Computed values

With r2SCAN+rVV10, we obtain for amorphous Ta74Si26 oxide (remark: a learned potential made the glass) a vibrational entropy S<sub>vib</sub> at room temperature of 2.31 k_B per atom and a zero-point energy of 79.4 meV/atom.

Calculations on MoFeCoSi (space group F-43m) with PBEsol+DMFT yield a Sommerfeld constant of 56.48 mJ/(mol K²).

Calculations on Au1 Mn1 Zr6 (space group I4/mmm) with r2SCAN meta-GGA yield a convex hull distance ΔE<sub>hull</sub> of 114 meV/atom, an energy of cohesion of 5.20 eV per atom, an electronic density of states at the Fermi level N(E<sub>F</sub>) of 0.94 per eV per atom, an unenhanced Sommerfeld coefficient γ of 17.68 mJ/(mol K²), a volumetric mass density of 7.81 g/cc and an energy of formation including the spin-orbit interaction of -0.117 eV per atom.

With r2SCAN meta-GGA, we obtain for C2 Se1 Sn1 Zr4 (space group P-6m2) a convex hull distance ΔE<sub>hull</sub> of 7 meV/atom, an energy of cohesion of 6.60 eV per atom, an electronic density of states at the Fermi level N(E<sub>F</sub>) of 0.37 per eV per atom, an unenhanced Sommerfeld coefficient γ of 6.88 mJ/(mol K²), a volumetric mass density of 7.03 g/cc and an energy of formation including the spin-orbit interaction of -1.128 eV per atom.

With PBEsol+DMFT, we obtain for Fe2 Li1 P1 Si1 (space group I4mm) a Sommerfeld constant of 7.835 mJ/(mol K²).

With PBEsol+DMFT, we obtain for Ni1 Ru3 (space group P6<sub>3</sub>/mmc) (at 8 GPa) a Sommerfeld constant of 13.356 mJ/(mol K²).

With r2SCAN meta-GGA, we obtain for perovskite KMgF<sub>3</sub> a heat capacity C<sub>v</sub> at 50 K of 17.0 J/(mol K), a heat capacity C<sub>v</sub> at 100 K of 52.5 J/(mol K), a heat capacity C<sub>v</sub> at 200 K of 91.5 J/(mol K), a heat capacity C<sub>v</sub> at 298 K of 107.0 J/(mol K), a heat capacity C<sub>v</sub> at 600 K of 119.5 J/(mol K) and a heat capacity C<sub>v</sub> at 1000 K of 123.0 J/(mol K).

Calculations on Be1 Ge1 Te1 Zr2 (space group P-6m2) (element: Ge) with PBEsol, harmonic yield a PBEsol first phonon gap edge ratio (upper/lower, 1 if gapless) of 1.28, a PBEsol zero-point energy of 44.8 meV/atom, a phonon entropy at 298 K calculated with the PBEsol functional of 136.5 J/(mol K), an average Ge vibrational frequency (PBEsol) of 208 1/cm, a PBEsol average force constant of germanium of 223 N/m and a Ge RMS thermal displacement per Cartesian direction at 0 K from PBEsol of 0.036 angstrom.

With r2SCAN meta-GGA, we obtain for Fe3 V2 Zn2 (space group Cmmm) a convex hull distance ΔE<sub>hull</sub> of 149 meV/atom, an energy of cohesion of 3.72 eV per atom, an electronic density of states at the Fermi level N(E<sub>F</sub>) of 0.52 per eV per atom, an unenhanced Sommerfeld coefficient γ of 8.54 mJ/(mol K²) and a volumetric mass density of 7.18 g/cc.

Calculations on Ge4 Rh2 Ru1 (space group C2/m) with r2SCAN meta-GGA yield a convex hull distance ΔE<sub>hull</sub> of 116 meV/atom, an energy of cohesion of 5.01 eV per atom, an electronic density of states at the Fermi level N(E<sub>F</sub>) of 0.41 per eV per atom, an unenhanced Sommerfeld coefficient γ of 6.79 mJ/(mol K²) and a volumetric mass density of 8.40 g/cc.

Calculations on Bi1 Mg30 O32 (space group P4/mmm) with harmonic phonons (r2SCAN, with PBEsol's Born charges) yield an upper edge divided by lower edge of the lowest-frequency gap in the r2SCAN phonon spectrum (set to 1 without a gap) of 1, a r2SCAN zero-point vibrational energy of 71.8 meV/atom, a r2SCAN vibrational entropy at 298 K of 914 J/(mol K), a constant-volume heat capacity at 298 K (r2SCAN, harmonic approximation) of 1172 J/(mol K) and a C<sub>V</sub> per unit volume at 298 K (r²SCAN, harmonic) of 3.2 MJ/(m³·K).

Calculations on B12 Ta3 W2 (space group R-3m) with a learned potential, harmonic, on a structure that the potential relaxed and DFT didn't yield a first phononic band gap edge ratio from a machine-learned interatomic potential (upper/lower, 1 when there is no gap) of 2.19, an E<sub>ZP</sub> (ML potential) of 93.6 meV/atom and a vibrational contribution to the entropy at T = 298 K (ML potential) of 238 J/(mol K).

Calculations on Pt6 Rh1 Ti2 (space group C2/m) with r2SCAN meta-GGA yield a convex hull distance ΔE<sub>hull</sub> of 67 meV/atom, an energy of cohesion of 6.20 eV per atom, an electronic density of states at the Fermi level N(E<sub>F</sub>) of 0.72 per eV per atom, an unenhanced Sommerfeld coefficient γ of 15.21 mJ/(mol K²), a volumetric mass density of 16.84 g/cc and an energy of formation including the spin-orbit interaction of -0.746 eV per atom.

With PET-OMAD-S (machine-learned potential), we obtain for Al1 B2 (space group P6/mmm) an isotropically averaged linear thermal expansion coefficient (TEC) at room temperature of 11.82 ×10⁻⁶ K⁻¹, a mean Gruneisen parameter ⟨γ⟩ (300 K) of 2.032, a Cp (300 K) of 48.90 J/(mol K) and an entropy at 298.15 K of 35.31 J/(mol K). Measurements on it find a heat capacity of 43.64 J/(mol K) (298.15 K) and a standard entropy of 34.73 J/(mol K) (298.15 K).

Calculations on a-Ge<sub>40</sub>Sb<sub>26</sub>Te<sub>14</sub>Se<sub>20</sub> with r2SCAN+rVV10 (remark: a learned potential made the glass) yield a vibrational entropy S<sub>vib</sub> at room temperature of 5.14 k_B per atom and a zero-point energy of 23.8 meV/atom.

Calculations on La2Zr3Si4 (space group P21/c) with r2SCAN meta-GGA yield a convex hull distance ΔE<sub>hull</sub> of 21 meV/atom, an energy of cohesion of 5.70 eV per atom, an electronic density of states at the Fermi level N(E<sub>F</sub>) of 0.67 per eV per atom, an unenhanced Sommerfeld coefficient γ of 14.31 mJ/(mol K²) and a volumetric mass density of 5.63 g/cc.

With PET-MAD, harmonic, on a structure that the potential relaxed and DFT didn't, we obtain for Au4 S3 Sr1 (space group P2<sub>1</sub>/m) a first phononic band gap edge ratio from a machine-learned interatomic potential (upper/lower, 1 when there is no gap) of 1.34, an E<sub>ZP</sub> (ML potential) of 28.0 meV/atom and a vibrational contribution to the entropy at T = 298 K (ML potential) of 352.8 J/(mol K).

With PBEsol+DMFT, we obtain for a film with its surfaces parallel to the (110) planes of Ge1 Ni1 Ti1 (about 8 Å thick (on the ordered crystal's own axes), with Sn for the outermost Ge) a Sommerfeld constant of 5.331 mJ/(mol K²).

Calculations on the Co1 Fe3 Ta2(10-10) surface (space group P6<sub>3</sub>/mmc) (4.1 Å film) with PBEsol+DMFT yield a Sommerfeld constant of 123.12 mJ/(mol K²).

Calculations on As7 Ga8 N1 (space group F-43m) with r2SCAN meta-GGA yield a heat capacity C<sub>v</sub> at 50 K of 101 J/(mol K), a heat capacity C<sub>v</sub> at 100 K of 222 J/(mol K), a heat capacity C<sub>v</sub> at 200 K of 331 J/(mol K), a heat capacity C<sub>v</sub> at 298 K of 365 J/(mol K), a heat capacity C<sub>v</sub> at 600 K of 390 J/(mol K) and a heat capacity C<sub>v</sub> at 1000 K of 395 J/(mol K).

Calculations on As1 Ba1 Sr1 (space group P2<sub>1</sub>/m) with r2SCAN+rVV10 yield a convex hull distance ΔE<sub>hull</sub> of 92 meV/atom, an energy of cohesion of 3.47 eV per atom, an electronic density of states at the Fermi level N(E<sub>F</sub>) of 0.32 per eV per atom, an unenhanced Sommerfeld coefficient γ of 2.28 mJ/(mol K²) and a volumetric mass density of 3.43 g/cc.

With r2SCAN meta-GGA, we obtain for Ag1 Pd1 Zr1 (space group I4mm) a convex hull distance ΔE<sub>hull</sub> of 0.0 meV/atom, an energy of cohesion of 4.69 eV per atom, an electronic density of states at the Fermi level N(E<sub>F</sub>) of 0.42 per eV per atom, an unenhanced Sommerfeld coefficient γ of 2.97 mJ/(mol K²) and a volumetric mass density of 9.41 g/cc.

Calculations on Mn1 Te2 (space group R-3m) with r2SCAN+rVV10 yield a convex hull distance ΔE<sub>hull</sub> of 12 meV/atom, an energy of cohesion of 3.22 eV per atom, an electronic density of states at the Fermi level N(E<sub>F</sub>) of 0.45 per eV per atom, an unenhanced Sommerfeld coefficient γ of 3.15 mJ/(mol K²), a volumetric mass density of 6.38 g/cc and an energy of formation including the spin-orbit interaction of -0.402 eV per atom. Measurements on Mn1 Te2 (Pa-3) find a density of 6.15 g/cm³ (from lattice constant) and a formation enthalpy of -124.7 kJ/mol (powder, 298 K, EMF with liquid electrolyte).

Calculations on Bi2 Cl1 Dy1 O4 (space group P4/mmm) with r2SCAN meta-GGA yield an entropy of lattice vibrations at 50 K of 24.0 J/(mol K), an entropy of lattice vibrations at 100 K of 72.8 J/(mol K), an entropy of lattice vibrations at 200 K of 156.0 J/(mol K), an entropy of lattice vibrations at 298 K of 219.2 J/(mol K), an entropy of lattice vibrations at 600 K of 346.4 J/(mol K) and an entropy of lattice vibrations at 1000 K of 445.6 J/(mol K).